Calculated properties

compound & space group & case & experimental value & theory & remark & result \\
\hline
BaRu$_{2}$B$_{2}$ & I4/mmm & - & - & PBEsol & - & phonon-limited resistivity at 300 K along the best direction 72.76 μΩ cm; ratio of the highest to the lowest resistivity by direction 11.61; phonon-limited resistivity at 77 K by Ziman's formula 18.06 μΩ cm; rise of the phonon-limited resistivity with temperature at 300 K 0.37 % per K; Drude lifetime of the electrons at 300 K 8.8 fs; plasma energy in PBEsol 2.31 eV \\
MnGeI & P-3m1 & - & - & r2SCAN+rVV10 & - & net moment 0.00 μB/atom \\
MgTeO3 & Pnma & - & - & r2SCAN+rVV10 & - & hole self-trapping energy 0.31 eV; depth of the self-trapped hole's level 1.13 eV \\
Y2Si2O7 & Pnma & - & - & r2SCAN & - & computed band gap 5.95 eV \\
HfSiC$_{2}$ & P-4m2 & - & - & PBEsol & - & lowest optical phonon at the zone centre (negative if imaginary) 212.7 cm⁻¹ \\
rock-salt CsCl & - & - & CsCl (Pm-3m): band gap 8.3 eV & PBE & - & computed band gap 4.74 eV \\
K$_{5}$CuSb$_{2}$ & R-3m & Ge atom occupying a Sb lattice site (GeSb), 1 in every 8, with +1.2% equibiaxial strain parallel to (0001) in the ordered crystal's frame & - & HSE06 & doubtful & computed widest gap near the Fermi level 0.605 eV \\
arsenopyrite-type FeAsSe & - & - & - & r2SCAN & - & electronic permittivity 19.76; lowest optical vibration 124 cm⁻¹; highest vibration at Γ, with the longitudinal shift 373 cm⁻¹; largest principal refractive index 4.54; mean Born charge of Fe -4.83 e \\
SrNiAsH$_{2}$ & P6$_{3}$/mmc & - & - & phonons alone in r2SCAN, at 300 K & - & mean free path of electrons at 300 K in r2SCAN 10.3 nm \\
WTiC$_{2}$ & Pmm2 & - & - & PW91 & - & density of states within about 0.2 eV of the Fermi level 0.823 states/eV per atom; mean Fermi velocity 2.662 10⁵ m/s \\
CaScTaN$_{3}$ & P3m1 & - & - & r2SCAN+rVV10 & - & density 7.21 g/cm³; energy above competing phases 91 meV/atom; cohesive energy 6.55 eV/atom; states at Fermi level 0.23 per eV per atom \\
GaBP$_{2}$ & P-4m2 & - & - & PBE & - & mean electron mass 0.25 m_e \\
TiIrSi2 & Pmc21 & - & - & PBEsol & - & energy of formation -0.60 eV/atom \\
Ni$_{3}$CuAl$_{2}$ & P-3m1 & - & - & PBE & - & density 6.88 g/cm³; energy above competing phases 13 meV/atom; cohesive energy 4.58 eV/atom; states at Fermi level 0.57 per eV per atom \\
Mn5Fe4Si3 & P-3m1 & - & - & r2SCAN & - & density 7.15 g/cm³; energy above competing phases 47 meV/atom; cohesive energy 4.28 eV/atom; states at Fermi level 0.40 per eV per atom \\
α-WP$_{2}$ & - & - & - & isotropic Eliashberg theory in PBEsol & - & superconducting temperature by isotropic Eliashberg theory 0.0 K \\
Sr$_{3}$MgTiN$_{4}$ & Pnna & - & - & r2SCAN with independent particles and HSE06's gap & - & electronic permittivity by independent particles 5.26; Abbe number 12.9; spread of the onset of absorption between polarisations 0.49 eV; limiting solar efficiency of a film 500 nm thick 3.7 %; absorption coefficient at 589 nm 0.00 per μm \\
RaAcPt$_{2}$ & P2$_{1}$/m & - & - & anisotropic Eliashberg theory in r2SCAN & - & superconducting temperature by anisotropic Eliashberg theory in r2SCAN 0.0 K \\
ZrMnGe & Pnma & - & - & r2SCAN & - & largest atomic moment 3.46 μB; magnetisation 0.00 T; size of the spin polarisation at Fermi level 0.0 %; lead of parallel spins over the best other order -47 meV per magnetic atom \\
ZnSiN2 & R-3m & +1.5% uniaxial strain along [1-100] & - & SevenNet-l3i5 (machine-learned potential) & - & volume 9.0 Å³/atom \\
corundum-type In$_{2}$O$_{3}$ & R-3c & - & - & PBEsol & doubtful & static permittivity 13.2 \\
delafossite-type CuNbN$_{2}$ & - & - & - & r2SCAN & - & bulk modulus 211 GPa \\
geikielite (MgTiO$_{3}$) & - & - & - & DD-r2SCANH & - & excess of the least direct gap over the band gap by DD-r2SCANH 0.02 eV \\
AlZrC$_{2}$ & R-3m & - & - & PBEsol & - & lowest optical phonon at the zone centre (negative if imaginary) 191.3 cm⁻¹; resistivity from phonons at 300 K (in the basal plane) 18.15 μΩ cm; resistivity from phonons at 300 K (along c) 22.40 μΩ cm; electron-phonon coupling constant λ 0.628; electrons' mean free path at 300 K 4.614 nm \\